Simulation summary

monoclinic O₅PSb in C2/c by hybrid DFT (HSE06) -> calculated smallest direct gap 4.84 eV
LiZnP in P63mc by hybrid DFT (HSE06) -> calculated smallest direct gap 2.06 eV
molybdomenite (O₃PbSe) by hybrid DFT (HSE06) -> calculated smallest direct gap 4.17 eV [experiment: band gap 3.17 eV]
orthorhombic F₆PbRa₂ in Imm2 by hybrid DFT (HSE06) -> calculated smallest direct gap 6.72 eV, calculated electronic band gap Eg with SOC included 5.95 eV, ρ_calc 6.95 g cm⁻³, energy relative to competing phases 10 meV atom⁻¹
monoclinic Br₂NbS₂ in C2/m by hybrid DFT (HSE06) -> calculated smallest direct gap 2.29 eV
tetragonal H₄IrNa₃ in I4/mmm by hybrid DFT (HSE06) -> calculated smallest direct gap 1.73 eV
TlV2O5 in Cc by hybrid DFT (HSE06) -> calculated smallest direct gap 2.94 eV
trigonal AsGe₂SbTe₅ in P3m1 by hybrid DFT (HSE06) -> calculated smallest direct gap 0.55 eV
orthorhombic CoLiMnO₄ in Imma by PBE+U -> calculated smallest direct gap 1.73 eV
rhombohedral KO₈P₂Sb in R3̄ by hybrid DFT (HSE06) -> calculated smallest direct gap 5.39 eV
SrB4O7 in Pmn21 by hybrid DFT (HSE06) -> calculated smallest direct gap 9.56 eV, ρ_calc 4.02 g cm⁻³, energy relative to competing phases -6 meV atom⁻¹ [experiment: density 4 g/cm³]
Ra2ZnWO6 in R-3m by hybrid DFT (HSE06) -> calculated smallest direct gap 4.51 eV
monoclinic F₄LaO₂Ta in P2₁/m by hybrid DFT (HSE06) -> calculated smallest direct gap 6.03 eV
rhombohedral LaMoN₃ in R3c by hybrid DFT (HSE06) -> calculated smallest direct gap 2.28 eV
Bi2InTe3Cl3 in Cm by hybrid DFT (HSE06) -> calculated smallest direct gap 2.47 eV, calculated electronic band gap Eg with SOC included 1.46 eV
monoclinic F₃Sb in C2 by HSE06+D3 -> calculated smallest direct gap 5.87 eV, ρ_calc 4.13 g cm⁻³, energy relative to competing phases 36 meV atom⁻¹ [experiment: F3Sb (orthorhombic, Ama2): density 4.379 g/cm³ (294 K)]
tetragonal CuLiO₄P in I4̄ by vdW-DF3-opt2 -> calculated smallest direct gap 0.51 eV
Zn2SnSe4 in I-4 by hybrid DFT (HSE06) -> calculated smallest direct gap 1.77 eV
cubic Br₆PbRb₂ in Fm3̄m by hybrid DFT (HSE06) -> calculated smallest direct gap 0.99 eV
triclinic I₁₆Pb₇Pt in P1̄ by hybrid DFT (HSE06) -> calculated smallest direct gap 2.32 eV
orthorhombic Ba₂CrCsTe₄ in C222₁ by DFT (r2SCAN) -> calculated smallest direct gap 0.71 eV
Na2Pb2S3 in C2/c by hybrid DFT (HSE06) -> calculated smallest direct gap 1.96 eV
cubic BiLaNi in F4̄3m by hybrid DFT (HSE06) -> calculated smallest direct gap 1.37 eV
hexagonal As₃Cd₂CsMn₂ in P6₃/mmc by r²SCAN+rVV10 -> calculated smallest direct gap 0.89 eV
SiSeS in Cmmm by hybrid DFT (HSE06) -> calculated smallest direct gap 4.18 eV, ρ_calc 2.07 g cm⁻³, energy relative to competing phases 6 meV atom⁻¹ [experiment: SiSeS (phase not stated): density 2.63 g/cm³ (orthorhombic, shock-synthesised)]
rhombohedral F₆MgSi in R3̄ by hybrid DFT (HSE06) -> calculated smallest direct gap 10.42 eV
CsLa2I5 in I4/mcm by HSE06+D3 -> calculated smallest direct gap 0.80 eV, ρ_calc 5.86 g cm⁻³, energy relative to competing phases 34 meV atom⁻¹
cubic F₂Pb in Fm3̄m by r²SCANh -> calculated smallest direct gap 5.82 eV, calculated electronic band gap Eg with SOC included 5.27 eV, ρ_calc 7.88 g cm⁻³, energy relative to competing phases -197 meV atom⁻¹ [experiment: band gap 5.0 eV (cubic), band gap 5.84 eV (298 K, reflectance), density 7.66 g/cm³ (CaF2 type)]
Sr3BiO3Br3 in Cm by HSEsol -> calculated smallest direct gap 4.98 eV, ρ_calc 4.10 g cm⁻³, energy relative to competing phases 181 meV atom⁻¹
Ba6N3I2Cl in P-3m1 by hybrid DFT (HSE06) -> calculated smallest direct gap 1.95 eV
orthorhombic K₂RuS₂ in Immm by r²SCAN+rVV10 -> calculated smallest direct gap 0.33 eV
rhombohedral ordered Na₀.₅Li₀.₅LuTe₂ in R3̄m by hybrid DFT (HSE06) -> calculated smallest direct gap 2.93 eV